Calculated properties

We ran r2SCAN meta-GGA on LiInS2 (Pna21) and found that its volume is 22.9 Å³/atom. In the lab, it shows a volume of 22.43 Å³/atom (diffraction). We ran MEAM (force field) on VPt (P4/mmm) (+1.5% biaxial strain in the (100) plane) and found that its volume is 14.3 Å³/atom. Experimentally, unstrained VPt (P4/mmm) has a volume of 14.08 Å³/atom (diffraction).